KAc2CuSe4 (I-42d)
functional: r2SCAN+rVV10
average volume per atom: 28.0 Å³/atom

HgZn2Se2Te (P3m1)
functional: PET-OMAD-S (machine-learned potential)
ΔEf: -0.42 eV per atom

HfTaC2 (P-6m2)
functional: MACE-MPA-0 (machine-learned potential)
modulus of rigidity (Hill average): 78.97 GPa
modulus of elasticity (Hill average): 214.8 GPa
isotropic Poisson ratio (VRH): 0.360
isotropic aggregate VP: 5.567 km/s
speed of sound (shear waves, polycrystal): 2.605 km/s
elastic Debye temperature θD: 365.1 K
experimental value: HfTaC2 (alloy, Fm-3m): Young's modulus = 559.3 GPa

antifluorite Rb2Te (Fm-3m), -3% uniaxial strain along [001]
functional: DFT-PBEsol
compression modulus: 13 GPa

LiMg6MnO8 (P4/mmm)
functional: DFT-r2SCAN
crystal density: 3.78 g/cm³
energy relative to the most stable decomposition products: 32 meV atom⁻¹
cohesive energy: 5.11 eV per atom
DOS at the Fermi level: 0.03 per eV per atom

CsCuO (Cmcm)
functional: DFT-HSE06
net magnetic moment μ: 0.00 μB per atom

GaS (P6_3mc), free-standing 2D crystal, 3 layers thick
functional: DFT (LDA)
cleavage energy Ecl: 0.17 J/m2

AgSbSe2 (R-3m)
functional: DFT-r2SCAN
crystal density: 6.75 g/cm³
energy relative to the most stable decomposition products: 31 meV atom⁻¹
cohesive energy: 2.83 eV per atom
experimental value: density = 6.6 g/cm³ (rhombohedral)

LiMg2Be2B (R-3m)
functional: DFT-r2SCAN
crystal density: 1.58 g/cm³
energy relative to the most stable decomposition products: 67 meV atom⁻¹
cohesive energy: 3.14 eV per atom
DOS at the Fermi level: 0.19 per eV per atom

Al3NP2 (Imm2)
functional: DFT-PBEsol
lowest Γ-point phonon frequency excluding acoustic modes (imaginary reported as negative): 136.3 cm⁻¹
direction-averaged lattice contribution to the thermal conductivity at 300 K: 42.90 W/m·K
mean κ_lat of the monoisotopic crystal at T = 300 K: 42.91 W/m·K

CdMn2O4 (I4_1/amd)
functional: r2SCAN+rVV10
ΔEf: -1.92 eV per atom

Nb3Sb (Pm-3n), at a pressure of 3 GPa
functional: DFT-PBEsol
electron-phonon interaction constant lambda: 0.305
average distance an electron travels between collisions at 300 K: 6.343 nm
experimental value: Nb3Sb (Pm-3n) at ambient pressure: electron–phonon coupling constant = 0.3 (polycrystal, by McMillan's formula, McMillan equation)

SmLuO3 (Pnma)
functional: DFT-PBE
crystal density: 9.39 g/cm³
energy relative to the most stable decomposition products: 101 meV atom⁻¹

SbCl5 (P63/mmc)
functional: r2SCAN+D4
static relative permittivity: 3.6

Bi2Sn2Te5 (P-3m1)
functional: DFT-HSE06
calculated E_gap: 0.81 eV

Zn(OH)F (Pnma)
functional: r2SCAN+rVV10
crystal density: 4.60 g/cm³
cohesive energy: 3.79 eV per atom